Simulation summary

I41md TaAs(001) on F-43m GaP(100) was studied in r2SCAN+rVV10, where its shortest interfacial contact distance equals 2.38 Å. CrPd3 (space group I4/mmm) was studied in DFT-r2SCAN, where its Fermi-level DOS projected onto Cr 3d orbitals (per eV per Cr atom) equals 1.63 and its Fermi-level DOS projected onto Pd 4d orbitals (per eV per Pd atom) equals 1.03. Mobile electrons in B2Na4O5 (space group C2/c) was studied in r2SCAN + spin-orbit coupling, where its maximum power factor divided by relaxation time at room temperature equals 3.0 ×10¹⁰ W/(m K² s), its maximum power factor divided by relaxation time at 600 K equals 8.5 ×10¹⁰ W/(m K² s) and its maximum power factor divided by relaxation time at 900 K equals 15 ×10¹⁰ W/(m K² s). Electrons in RuTe2 (space group Pa-3) was studied in r2SCAN + spin-orbit coupling (remark: The undoped crystal's own electrons and holes change the coefficient by 10 μV/K or more up to 10¹⁸ per cm³ at 300 K, up to 10¹⁹ at 600 K and up to 10¹⁹ at 900 K, and the second set's often at heavier doping and lower temperature too. Those values hang on the gap, and on giving electrons and holes the same relaxation time. r2SCAN usually makes a gap too narrow. HSE06 gives these bands a gap of 0.72 eV), where its Seebeck coefficient α for a doping density of 1e+18/cm³ at 900 K equals -120 uV/K, its Seebeck coefficient α for a doping density of 1e+19/cm³ at 900 K equals -124 uV/K and its Seebeck coefficient α for a doping density of 1e+20/cm³ at 900 K equals -110 uV/K. Within MACE-MPA-0 (a learned potential that was trained on PBE), at its own relaxed structure and not DFT's, indium(III) phosphide is found to have a ΔHf of -0.23 eV per atom. Measurements on it find a formation enthalpy of -75 kJ/mol, or -0.39 eV/atom (298 K, thermochemical tables). Al2CuZr (space group R-3m) was studied in DFT-r2SCAN, where its ε2^inter(3 eV) equals 17 and its ε2^inter(5 eV) equals 12. Mg3O4Zn (space group P4/mmm) was studied in DFT-r2SCAN, where its optical dielectric constant equals 3.40, its ε_ion equals 8.87, its optical index n equals 1.84, its n_max − n_min equals 0.020, its R (below Eg) equals 0.088 and its high-frequency polarizability α∞ equals 7.98 Å³ per formula unit. Pbcm CaNb2O4(100) on I-42d CuAlTe2(001) was studied in r2SCAN+rVV10 with HSE06 band edges, where its valence-band edge of CaNb2O4 above that of CuAlTe2 equals 0.265 eV and its conduction-band edge of CaNb2O4 above that of CuAlTe2 equals 0.247 eV.